DFT results

When Rh2O3(II)-type aluminum oxide is calculated with HSE, the calculated bandgap is 7.50 eV. In the lab, Al2O3 (sapphire, R-3c) shows a band gap of 9.0 eV (300 K).

When CrMnSi4 (#3) is calculated with r²SCAN, the calculated bandgap is 0.08 eV.

When a (001) thin film of LaIr4Ge6 (slab thickness of about 9 Å, indexed in the ordered cell, Ge atoms nearest the surface replaced with Pb) is calculated with GGA-PBEsol, the calculated bandgap is 0.00 eV.

When Ta3Sb4 (#12) is calculated with r²SCAN+rVV10, the calculated bandgap is 0.00 eV.

When silver(I) nitrate (#18) is calculated with HSE, the calculated bandgap is 3.86 eV.

When Pb4SnS5 (#166) is calculated with r²SCAN, the calculated bandgap is 0.41 eV. Measurements on Pb0.8Sn0.2S (alloy, Pnma) find a band gap of 1.22 eV (295 K, diffuse reflectance).

We ran HSE on CuAu (#12) and found that its calculated bandgap is 0.00 eV.

We ran r²SCAN on La4ScGa5 (#123) and found that its calculated bandgap is 0.00 eV.

We ran r²SCAN on Y2AuGa (#123) and found that its calculated bandgap is 0.00 eV.

We ran HSE on ScPTe (#62) and found that its calculated bandgap is 0.10 eV.

When MgZnPbSnS4 (P2/m) (+2.4% uniaxial strain along [010], other dimensions held) is calculated with HSE, the calculated bandgap is 0.56 eV.

When Hf2PdNi3Al2 (#115) is calculated with r²SCAN, the calculated bandgap is 0.00 eV.

When TlSbO3 (#182) is calculated with r²SCAN+rVV10, the calculated bandgap is 2.72 eV.

We ran HSE on Cs4In2S5 (P-1) and found that its calculated bandgap is 3.28 eV.

When Mg3InAlS6 (#160) is calculated with LAK, the calculated bandgap is 1.14 eV.

We ran HSE on BiAlTe3 (#11) and found that its calculated bandgap is 0.58 eV.

We ran r²SCAN on LaCoPdGe2 (#119) and found that its calculated bandgap is 0.00 eV.

We ran r²SCAN on CaGeSe2O8 (R-3m) and found that its calculated bandgap is 2.25 eV.

When Na2ScPaTe4 (#10) is calculated with r²SCAN+rVV10, the calculated bandgap is 0.00 eV.

We ran GGA-PBEsol on Ca2AlIn3O8 (Pm) and found that its calculated bandgap is 2.34 eV.

When Mo2TiTe6 (C2/m) (on the lattice of Zr2TiTe6) is calculated with rev-vdW-DF2, the calculated bandgap is 0.00 eV.

We ran r²SCAN on Ni9Pt2Sb (P4/mmm) and found that its calculated bandgap is 0.00 eV.

When SrPrCuSe2S (Cmcm) is calculated with HSE (remark: 4f levels left out), the calculated bandgap is 1.77 eV.

When Ir6Ge2Si (#189) is calculated with HSE, the calculated bandgap is 0.00 eV.